Calculated properties

r2SCAN+rVV10 predicts that delafossite PtCoO2(11-20)/monoclinic LuNbO4(110) has a shortest interatomic distance across the interface of 1.89 Å and an interface dipole of 1.06 eV. r2SCAN meta-GGA predicts that the (01-12) surface of InScO3 (R-3, no. 148) (terminated by 2 O over ScIn) has an energy of occupied surface states above the valence band maximum of 0.31 eV, an energy separation of unfilled surface states below the conduction-band bottom of 0.24 eV and a mean of the two principal surface stresses (tension positive) of 0.3 N/m. r2SCAN+rVV10 predicts that C18H18N4O4 (P-1, no. 2) has an E_hull of 356 meV atom⁻¹, a cohesive energy of 4.86 eV atom⁻¹ and a volumetric mass density of 1.49 g cm⁻³. r2SCAN+rVV10 gives tetragonal CuAlSe2(110)/palmierite-type Ba3V2O8(01-12) a work of interfacial separation of 1.08 J/m², a shortest interatomic distance across the interface of 1.78 Å and an interface dipole of 2.41 eV. r2SCAN meta-GGA predicts that NaCm(SO4)2 (P-1, no. 2) has an effective mass of holes at 14° to the c-axis of 4.8 m0, a hole effective mass mh* at 14° from the b* axis of 18 m0 and a mh* (3° from a) of 30 m0. r2SCAN+rVV10 gives Ga3Ag3SiSe8 (P-4, no. 81) a bulk modulus B of 50 GPa. r2SCAN meta-GGA predicts that HfTi2Ir3 (P4/mmm) has a Hf quadrupolar asymmetry parameter ηQ of 0.00, a titanium electric field gradient (Vzz) of 0.96 ×10²¹ V/m² and a Ti quadrupolar asymmetry parameter ηQ of 0.00. PET-MAD-S 1.6 (machine-learned potential) gives Si8C2Sn5Ge (I-42m) a ΔEf of 0.5 eV atom⁻¹. r2SCAN+U gives BaCuCO3F2 (P6_3/m, no. 176) an E_hull of 0.0 meV atom⁻¹ and a volumetric mass density of 5.01 g cm⁻³. r2SCAN+rVV10 predicts that ordered SrTe0.2Se0.8 (I4/m, no. 87) has a shear modulus G of 28.9 GPa, a Young's modulus E of 71.2 GPa, a ν of 0.23, a volumetric mass density of 4.61 g cm⁻³, a B of 44.2 GPa and a Ranganathan–Ostoja-Starzewski anisotropy index of 0.74. r2SCAN meta-GGA predicts that ordered ZrSe0.5S0.5 (Imma, no. 74) (remark: doubtful) has a mixing enthalpy with respect to P4/nmm ZrS and P4/nmm ZrSe of 24.61 meV atom⁻¹. MACE-MPA-0 (machine-learned potential) gives Al3Cu2Ni (Cmmm, no. 65) a lowest optical-branch frequency at the BZ center (negative for an imaginary mode) of 28.16 cm-1. r2SCAN meta-GGA gives diffusion of interstitial He in zinc(II) selenide (zinc-blende, charge state 0) (remark: this method missed its lab check) an energy barrier for migration in three dimensions of 0.65 eV. r2SCAN meta-GGA predicts that a neutral V_{Sn} center in Sn6Ru4Y (I-42m, no. 121) (8i site at (0.17, 0.17, 0.71), Sn-rich conditions) has a formation energy of 3.0 eV. r2SCAN meta-GGA predicts that Nb3CaO6 (Immm, no. 71) has a DOS-weighted average phonon frequency ωav of 350 cm-1, a Debye temperature θD from the average phonon frequency of 672 K, a max. phononic bandgap width of 0 cm-1, a phonon zero-point energy EZP of 65.1 meV atom⁻¹ and a mass-specific isochoric heat capacity at 298 K of 0.467 kJ/(kg K). MACE-MPA-0 (machine-learned potential) gives the (0 1 0) surface of Nb3As2P (Imm2, no. 44) (5.1 Å thick) a surface energy per unit area of 2.3 J/m². DFT (PBEsol) gives SnAlLi (F-43m, no. 216) (using the LiAlGe cell parameters) a computed VBM–CBM gap of 0.0 eV. MACE-MPA-0 (machine-learned potential) gives Lu3Si7 (Cmmm, no. 65) a cell volume per atom of 18 Å3/atom. r2SCAN meta-GGA predicts that Heusler ScPd2In (Fm-3m) has a plasma frequency of 5.90 eV, a vF,rms of 6.97 ×10⁵ m/s and a resistivity–mean free path product (ρλ) of 10.0 ×10⁻¹⁶ Ω m². r2SCAN meta-GGA predicts that perovskite GaLuO3 (temperature: 300 K) has a percentage ratio of third-order to harmonic forces under classical thermal sampling of 14, a four-phonon percentage of the total scattering rate of heat-carrying phonons of 9 and a percentage contribution of tunneling to thermal conductivity of 8. In experiments on unstrained RuV (Pm-3m), the volume is 13.37 Å³/atom (diffraction). TM gives CsCl-type RuV (under biaxial strain of +1.5% in the (110) plane) a cell volume per atom of 14 Å3/atom. HSE06 hybrid DFT predicts that Hf2PbO6 (Pbcn, no. 60) has a computed min. direct gap of 3.71 eV and a computed energy gap including spin-orbit interaction of 3.69 eV. r2SCAN meta-GGA predicts that Zn3Ni2Zr2 (C2/m, no. 12) has a minimum Ni–Zn interatomic distance of 2.46 Å and a minimum Zr–Ni interatomic distance of 2.63 Å. r2SCAN+rVV10 gives Bi4Ti3Sr (Fmmm, no. 69) a DOS at EF of 0.33 per eV per atom. r2SCAN+rVV10 gives P-3m1 SnS2(0001) on I41/amd TiO2(101) a work of interfacial separation of 0.262 J/m², a shortest interatomic distance across the interface of 2.95 Å and an interface dipole of -0.0571 eV. mBEEF gives ZrSr2O2Se2 (I4/mmm, no. 139) a cell volume per atom of 21 Å3/atom. r2SCAN meta-GGA gives the (010) surface of Zr2AlSi2 (C2/c) (10.4 Å film) a DOS within ~0.2 eV of EF of 0.423 states/eV per atom. HSE06 hybrid DFT predicts that a La_{Ca} center in Al4Ca (I4/mmm, no. 139) (substituted fraction x = 1/9) has a DOS within ~0.4 eV of EF of 0.286 states/eV per atom. r2SCAN meta-GGA predicts that In2Au2Mg5 (Cmce, no. 64) has an unscreened free-carrier plasma energy ħω_p of 5.58 eV, a minimum unscreened ħω_p over polarizations of 5.16 eV, a lowest volume plasmon energy Ep of 10.13 eV, a −ε1/ε2 at 633 nm of 1.5, a solar absorptance αs (opaque) of 17 % and a T_lum (film thickness 10 nm) of 21 %. r2SCAN+U predicts that Fe2C3O9 (R3, no. 146) has an E_hull of 55 meV atom⁻¹ and a volumetric mass density of 2.91 g cm⁻³. r2SCAN meta-GGA predicts that TaCu2LaRa2O8 (P4/mmm, no. 123) has a spacing between the uppermost valence band and the next one of like spin of 0.00 eV. r2SCAN+rVV10 gives tetragonal SrTiN2(001)/tetragonal AlGaAs2(001) [zincblende (100)] a work of interfacial separation of 1.35 J/m², a shortest interatomic distance across the interface of 1.92 Å and an interface dipole of -2.74 eV.